First-principles data

alpha-Ti [P63/mmc] was studied in PET-OMAD-S (machine-learned potential), where its V/N equals 16.7 Å³/atom. In experiments on it, the volume is 17.66 Å³/atom (diffraction).